Calculated properties

Q: What does r²SCAN+rVV10 give for BaMgSnSb₂ in Cmc2₁?
A: The wavelength (dip in reflectance) is 540 nm and the reflectance (dip in reflectance) is 45 %.

Q: What does r2SCAN give for BiZn<sub>2</sub>SbO<sub>6</sub> in R3?
A: The strongest infrared line is 416 cm-1, the strongest infrared line's intensity is 3247 km/mol, the total infrared intensity is 8147 km/mol and the highest polar longitudinal frequency is 683 cm-1.

Task: estimate the HSE06 result for LiAm<sub>2</sub>Br<sub>6</sub> in C2/m.
Answer: computed band gap 0.0 eV

Task: estimate the r2SCAN result for EuCuIn<sub>4</sub>(001) in Cmcm (top layer half a layer of In, then In and EuCuIn).
Answer: work function 4.2 eV

Task: estimate the r2SCAN result for Ca4ScS5 in I4/mmm.
Answer: shear modulus 47.6 GPa, Young's modulus 116 GPa, Poisson ratio 0.21, density 2.78 g/cm³, hydrostatic bulk modulus 67.4 GPa and universal anisotropy index 0.37

Q: What does r2SCAN give for SnFe<sub>3</sub>Ge<sub>2</sub> in P6/mmm ([11-20] axis strained uniaxially by -0.5%)?
A: The net moment is 1.1 μB/atom.

Q: What does r2SCAN give for the 193Ir Mössbauer spectrum of Ba<sub>2</sub>Ir<sub>3</sub>Al<sub>9</sub> in C2/c?
A: The mean isomer shift against Ir metal is 0.34 mm/s.

Task: estimate the r2SCAN result for Pb<sub>4</sub>B<sub>6</sub>O<sub>13</sub> in I-43m.
Answer: hole self-trapping energy 0.93 eV and depth of the self-trapped hole's level 1.97 eV

Task: estimate the r²SCAN+rVV10 result for CsKB<sub>2</sub>Br<sub>8</sub> in P-3.
Answer: field gradient Vzz (Cs) 3.29 ×10²¹ V/m², field gradient's asymmetry (Cs) 0.00, quadrupole coupling size (Cs) 0.273 MHz, highest NQR line (Cs) 0.059 MHz, field gradient Vzz (K) -0.38 ×10²¹ V/m² and field gradient's asymmetry (K) 0.00

Task: estimate the rVV10 result for SnPt<sub>3</sub>S<sub>4</sub>Se<sub>4</sub> in P3m1.
Answer: density of states within about 0.4 eV of the Fermi level 0.188 states/eV per atom

Task: estimate the r2SCAN result for Ba<sub>2</sub>SrSi<sub>6</sub>O<sub>12</sub>N<sub>2</sub> in P-3 (300 K).
Answer: lattice thermal conductivity (a) 3.3 W/(m K), lattice thermal conductivity (b) 3.3 W/(m K) and lattice thermal conductivity (c) 1.9 W/(m K)

Task: estimate the r²SCAN+U result for BaTmCo<sub>4</sub>O<sub>7</sub> in P1.
Answer: mean electron mass 13.00 m_e

Q: What does HSE06 give for Ra2MnThO6 in Fm-3m?
A: The computed least direct gap is 3.84 eV and the computed band gap with spin-orbit coupling is 3.58 eV.

Q: What does r2SCAN give for Mn<sub>4</sub>CoRu<sub>3</sub> in P4/mmm?
A: The site moments (Co) is 1.49 μB.

Q: What does GW (G₀W₀@PBEsol) give for BaMg<sub>2</sub>O<sub>3</sub> in Immm?
A: The computed band gap is 5.0 eV.

Q: What does HSEsol give for MgCu2-type ZrFe<sub>2</sub>?
A: The net moment is 1.3 μB/atom.
In the lab, it shows a saturation moment per atom of 1.153 μB (single crystal, 4.2 K, saturation magnetization).

Task: estimate the r2SCAN result for TeO<sub>2</sub> (tellurium(IV) oxide) in C2.
Answer: energy above hull 35 meV/atom, cohesive energy 3.67 eV/atom, density 5.55 g/cm³ and formation energy with spin-orbit coupling -1.004 eV/atom
Experiment gives TeO2 (P41212) a cohesive energy of 3.57 eV per atom (heats of formation) and a formation enthalpy of -77.69 kcal/mol (298 K). Experiment gives TeO2 (paratellurite, P41212) a density of 5.99 g/cm³ (298 K).

Q: What does r²SCAN+U give for Ca2FeO4 in I4/mmm?
A: The nearest neighbours (Fe–O) is 1.88 Å and the nearest neighbours (Ca–O) is 2.26 Å.

Task: estimate the r2SCAN result for CaZrTi<sub>2</sub>O<sub>7</sub> in P-1.
Answer: elastic constant (C44) 108 GPa, elastic constant (C55) 109 GPa, elastic constant (C66) 84.4 GPa, elastic constant (C14) -1.7 GPa, elastic constant (C15) 5.6 GPa and elastic constant (C16) 12.3 GPa

Q: What does r²SCAN+rVV10 with HSE06 band edges give for tungsten mononitride (10-10) (P-6m2) on a magnesium indium sulfide (100) (Fd-3m) substrate (remark: this method failed a lab check: a barrier's change between two metals on one substrate)?
A: The electron barrier is 0.96 eV and the hole barrier is 1.77 eV.

Q: What does r2SCAN give for K<sub>2</sub>NaAlO<sub>3</sub> in Cmme (600 K)?
A: The median free path (heat carriers) is 3.3 nm, the median speed (heat carriers) is 3.0 km/s and the median lifetime (heat carriers) is 1.3 ps.

Q: What does r²SCAN with HSE06 band edges give for Pd on the Pt site (Pd<sub>Pt</sub>) in MgPdPt<sub>2</sub>O<sub>6</sub> in Cmmm (remark: further charges may be stable)?
A: The unpaired electrons (charge 0) is 0.00 and the unpaired electrons (charge -1) is 1.

Q: What does r2SCAN give for Ca5NbN5 in Cm (remark: signs depend on the cell's orientation)?
A: The electrons' part of the Pockels coefficient (r33) is 3.92 pm/V, the electrons' part of the Pockels coefficient (r53) is 2.10 pm/V, the electrons' part of the Pockels coefficient (r13) is -1.74 pm/V, the electrons' part of the Pockels coefficient (r31) is 1.80 pm/V, the electrons' part of the Pockels coefficient (r51) is -1.57 pm/V and the electrons' part of the Pockels coefficient (r11) is 1.01 pm/V.

Q: What does r2SCAN give for NaSiBO<sub>4</sub> in P6<sub>3</sub>?
A: The largest Pockels coefficient is 0.37 pm/V, the largest n3r is 1.50 pm/V and the largest n3r over the permittivity along the field is 0.23 pm/V.